[DFT (r2SCAN)] Ni2InSn2 (Pmmn): E above hull = 93 meV/atom, E_coh = 3.76 eV/atom, electronic density of states at the Fermi level N(E_F) = 0.29 per eV per atom, Sommerfeld parameter γ from the bare DOS at E_F = 3.40 mJ/(mol K²), mass per unit volume = 8.66 g cm⁻³, heat of formation with spin-orbit effects included = -0.109 eV/atom
[r²SCAN+rVV10] PtAsSe4 (C2/m): E above hull = 48 meV/atom, E_coh = 3.56 eV/atom, electronic density of states at the Fermi level N(E_F) = 0.43 per eV per atom, Sommerfeld parameter γ from the bare DOS at E_F = 6.06 mJ/(mol K²), mass per unit volume = 7.31 g cm⁻³, heat of formation with spin-orbit effects included = -0.227 eV/atom
[PBEsol+DMFT at 600 K with a fixed double counting] Cr3Si-type Ti3Hg: magnetic-ion contribution to the states at the poorer edge of the DMFT gap (0 if there is no gap or a wide band sets it) = 0.00 %, electronic heat capacity coefficient by DMFT = 13.64 mJ/(mol K²)
[r²SCAN+DMFT at 600 K with a fixed double counting] Fe4CuAl5 (P4/m), double counting: fixed, bands: r2scan, kelvin: 600: magnetic-ion contribution to the states at the poorer edge of the DMFT gap (0 if there is no gap or a wide band sets it) = 0.00 %, electronic heat capacity coefficient by DMFT = 76 mJ/(mol K²)
[PBEsol+DMFT] AlHf2Ti (P4/mmm): Sommerfeld coefficient = 12.648 mJ/(mol K²)
[DFT (r2SCAN)] Ni3Ti-type HfPt3: molar heat capacity at constant volume at 50 K = 41.2 J/(mol K), molar heat capacity at constant volume at 100 K = 77.2 J/(mol K), molar heat capacity at constant volume at 200 K = 93.2 J/(mol K), molar heat capacity at constant volume at 298 K = 96.8 J/(mol K), molar heat capacity at constant volume at 600 K = 99.2 J/(mol K), molar heat capacity at constant volume at 1000 K = 99.6 J/(mol K)
[DFT (r2SCAN)] amorphous Ni-Ta-B-P (31 at.% Ta, 18 at.% B and 7 at.% P, balance Ni) (remark: a learned potential made the glass): S_vib at T = 300 K = 3.42 k_B per atom, zero-point vibrational energy = 45.2 meV/atom
[DFT (r2SCAN)] Zr2AuZn (Amm2): E above hull = 43 meV/atom, E_coh = 4.49 eV/atom, electronic density of states at the Fermi level N(E_F) = 0.93 per eV per atom, Sommerfeld parameter γ from the bare DOS at E_F = 8.72 mJ/(mol K²), mass per unit volume = 9.45 g cm⁻³, heat of formation with spin-orbit effects included = -0.446 eV/atom
[PBEsol+DMFT] TaCo2Pd (Pmmn): Sommerfeld coefficient = 23.908 mJ/(mol K²)
[r²SCAN+rVV10] Y3ScSb4 (Cmmm): E above hull = 14 meV/atom, E_coh = 4.88 eV/atom, electronic density of states at the Fermi level N(E_F) = 0.13 per eV per atom, Sommerfeld parameter γ from the bare DOS at E_F = 2.40 mJ/(mol K²), mass per unit volume = 5.82 g cm⁻³, heat of formation with spin-orbit effects included = -1.324 eV/atom
[PBEsol+DMFT] ordered CoRuGe0.5Si0.5 (P4mm), same cell size and shape as Co2Ni2GeSi: Sommerfeld coefficient = 12.150 mJ/(mol K²)
[r²SCAN+rVV10] PrAuSb2 (P4/nmm) (remark: 4f levels left out): E above hull = 31 meV/atom, electronic density of states at the Fermi level N(E_F) = 0.29 per eV per atom, Sommerfeld parameter γ from the bare DOS at E_F = 2.72 mJ/(mol K²), mass per unit volume = 9.49 g cm⁻³, heat of formation with spin-orbit effects included = -0.810 eV/atom
[DFT (r2SCAN)] MgCu7 (Fm-3m): E above hull = 57 meV/atom, E_coh = 3.61 eV/atom, electronic density of states at the Fermi level N(E_F) = 0.31 per eV per atom, Sommerfeld parameter γ from the bare DOS at E_F = 5.76 mJ/(mol K²), mass per unit volume = 8.03 g cm⁻³
[PBEsol+DMFT] Ti3Bi (P63/mmc): Sommerfeld coefficient = 23.420 mJ/(mol K²)
[DFT (r2SCAN)] YSc5Zn4 (P4/mmm): E above hull = 35 meV/atom, E_coh = 3.32 eV/atom, electronic density of states at the Fermi level N(E_F) = 0.90 per eV per atom, Sommerfeld parameter γ from the bare DOS at E_F = 21.3 mJ/(mol K²), mass per unit volume = 4.63 g cm⁻³
[DFT (r2SCAN)] AlN (P42/mnm): lowest zone-centre optic mode frequency (negative when imaginary) = 129.8 cm-1, linear CTE α_avg (300 K) = 2.807 ppm/K, Grüneisen γ(300 K) = 0.729, constant-pressure heat capacity at 300 K = 29.90 J/(mol K), S at 298.15 K = 19.978 J/(mol K) [measured: AlN (P63mc): heat capacity 30.1 J/(mol K) (300 K), standard entropy 20.2 J/(mol K) (298.15 K, evaluated compilation); AlN (hexagonal, P63mc): linear thermal expansion coefficient 4.2 10⁻⁶/K]